r²SCAN predicts that the potassium copper indium selenide K2CuIn3Se6 (C2/c, #15) has a unit cell dimension a of 11.545 Å, a b lattice parameter of 11.557 Å, a c of 21.388 Å and a beta of 97.85 deg.
r2SCAN with HSE06 band edges predicts that nitrogen at an interstitial site (N(i)) in B4 zinc oxide (remark: further charges may be stable) has an E(+3/+1) - E_VBM of 0.13 eV, an E_CBM - E(+3/+1) of 2.40 eV, an E(+1/0) - E_VBM of 1.97 eV and an E_CBM - E(+1/0) of 0.56 eV.
r²SCAN predicts that Pd3Zn8 (C2/m) has a plasma frequency of 6.50 eV, a root-mean-square Fermi velocity of 9.71 ×10⁵ m/s, a ρ0 × λ of 11.8 ×10⁻¹⁶ Ω m², a minimum plasma frequency of 5.22 eV, a highest plasma frequency ωp in any direction of 7.23 eV and a product of resistivity and electron mean free path along the most favourable axis of 9.75 ×10⁻¹⁶ Ω m².
PBEsol predicts that the cobalt silicide Co2Si3 (P-3m1, #164) has a formation energy of -0.59 eV atom⁻¹.
r2SCAN+rVV10 gives monoclinic ferric arsenate a total magnetic moment per atom of 0.00 μB per atom.
r²SCAN predicts that Ta2Mo (P4/mmm) has a c-axis resistivity scaling figure of merit (ρ0λ) of 12.76 10⁻¹⁶ Ω m².
r²SCAN gives ordered Cs2Hg1.5Zn1.5GeSe6 (C2/c, #15) a lattice thermal conductivity along the most conductive direction at 300 K (BTE, r2SCAN) of 0.33 W/(m K).
r²SCAN gives the vanadium nickel phosphide V3Ni4P4 (Pm, #6) a g(EF) of 0.33 per eV per atom.
Measurements on Ag4HgGe2S7 (Cc) find a volume of 22.32 Å³/atom (diffraction). r2SCAN+rVV10 predicts that Ag4HgGe2S7 (Cc) has a cell volume per atom of 22.2 Å^3/atom.
r²SCAN gives the strontium tin oxide Sr3Sn2O7 (Cmcm, #63) an orientationally averaged clamped-ion permittivity of 3.76.
SCAN+rVV10 gives rutile tantalum dioxide (P42/mnm, #136) a near-Fermi-level density of states (DOS, window half-width ≈ 0.2 eV) of 0.350 states/eV per atom.
PBEsol predicts that A-lanthanum oxide has a polycrystalline shear modulus G of 43.8 GPa, a Young's modulus of a randomly oriented polycrystal of 118 GPa, a polycrystalline Poisson's ratio ν of 0.341, a c11 of 216 GPa, a c12 of 131 GPa and a c13 of 86.5 GPa.